orthorhombic AgSr2O3 (Immm)
functional: DFT-r2SCAN
average volume per atom: 15.7 Å³/atom

fluorite CdF2, uniaxial strain ε = -3% along [001]
functional: DFT-PBE
average volume per atom: 13.6 Å³/atom
observed: unstrained CdF2 (Fm-3m): volume 13.03 Å³/atom (diffraction)

rutile GeO2 (P42/mnm), (100) in-plane biaxial strain of +4.5%
functional: PET-OMAD-S (machine-learned potential)
average volume per atom: 9.8 Å³/atom
observed: unstrained GeO2 (P42/mnm): volume 9.26 Å³/atom (diffraction)

cubic TaCoGe (F-43m)
functional: DFT-PBE
average volume per atom: 15.5 Å³/atom

B2 RuSi, uniaxial strain ε = +1.5% along [110]
functional: DFT-PBEsol
average volume per atom: 12.4 Å³/atom

TiN, uniaxial strain ε = +2.4% along [001]
functional: DFT-PBEsol
average volume per atom: 9.4 Å³/atom
observed: unstrained TiN (Fm-3m): volume 9.51 Å³/atom (diffraction)

AgGaTe2 (I-42d)
functional: PET-OMAD-S (machine-learned potential)
average volume per atom: 30.0 Å³/atom
observed: volume 29.51 Å³/atom (diffraction)

monoclinic CaSb2 (P21/m)
functional: r2SCAN+rVV10
average volume per atom: 28.7 Å³/atom

δ-AlO(OH) (Pmn21)
functional: DFT-r2SCAN
average volume per atom: 7.0 Å³/atom
observed: volume 7.05 Å³/atom (diffraction)

ZnO, (0001) in-plane biaxial strain of -1.5%
functional: DFT-PBEsol
average volume per atom: 11.6 Å³/atom
observed: unstrained ZnO (P63mc): volume 11.80 Å³/atom (diffraction)

orthorhombic Ga(NH2)F2 (C2221)
functional: HSE06+D3
average volume per atom: 8.2 Å³/atom

rhombohedral Pb2STe (R-3m)
functional: DFT-r2SCAN
average volume per atom: 30.5 Å³/atom